[SevenNet-l3i5 (machine-learned potential)] rhombohedral ZnSc₂SnO₆ [R3]: ΔH_f = -2.50 eV/atom
[vdW-DF-cx] monoclinic IrTe₂ [C2/m]: ΔH_f = -0.26 eV/atom
[r²SCAN+rVV10] monoclinic Ag₂CrV₂Te₆ [C2/m]: ΔH_f = -0.31 eV/atom
[r²SCAN+rVV10] tetragonal Sn₄Se₄Br [I4/m]: ΔH_f = -0.47 eV/atom
[DFT (PBEsol)] cubic CsVCl₆ [F-43m]: ΔH_f = -1.34 eV/atom
[r²SCAN+rVV10] tetragonal Ba₂SnBi₄ [I4/mmm]: ΔH_f = -0.57 eV/atom
[DFT (PBEsol)] tetragonal SrHg₂In₂ [I4/mmm]: ΔH_f = -0.41 eV/atom
[r²SCAN-L] hexagonal ZnS: ΔH_f = -0.93 eV/atom; vs lab value: ZnS (F-43m): formation enthalpy = -206.1 kJ/mol
[r²SCAN+rVV10] NH4(HF)4F [I41/a]: ΔH_f = -1.41 eV/atom
[AM05] Au4In7Sb [P-43m]: ΔH_f = -0.22 eV/atom
[hybrid DFT (HSE06)] hexagonal Mg₂LaZnP₃ [P6₃/mmc]: ΔH_f = -0.96 eV/atom
[DFT (r2SCAN)] monoclinic KNa₃TcO₅ [C2/m]: ΔH_f = -1.78 eV/atom
[rev-vdW-DF2] rhombohedral Ba₂PdZn [R3m]: ΔH_f = -0.46 eV/atom
[r²SCANh] tetragonal MgAu₂O₄ [I4₁/a]: ΔH_f = -0.92 eV/atom
[r²SCAN+rVV10] tetragonal ordered Na₂Se₀.₈S₀.₂ [I4/m]: ΔH_f = -1.25 eV/atom
[r²SCAN+U] Li5FeF8 [Cmmm]: ΔH_f = -2.99 eV/atom